Simulation summary

cubic FeGe / PBE0 / spin moment per Fe atom: 2.87 Bohr magnetons [observed: ordered moment 1 μB (cubic B20, for Fe, quoted from earlier work)]
LuFeO3 orthoferrite / r2SCANh / spin moment per Fe atom: 3.93 Bohr magnetons [observed: LuFeO3 (P63cm): ordered moment 2.84 μB (for Fe, 6 K, neutron diffraction)]
calcite-type FeBO3 (R-3c) / vdW-DF2 / spin moment per Fe atom: 3.71 Bohr magnetons [observed: ordered moment 4.7 μB (for Fe, at 77 K)]
α-Fe2O3 (R-3c) / vdW-DF2 / spin moment per Fe atom: 3.33 Bohr magnetons [observed: ordered moment 5 μB (α, corundum, for Fe)]
brownmillerite Ca2Fe2O5 / BLYP / spin moment per Fe atom: 3.50 Bohr magnetons [observed: ordered moment 4.5 μB (for Fe, 4.2 K)]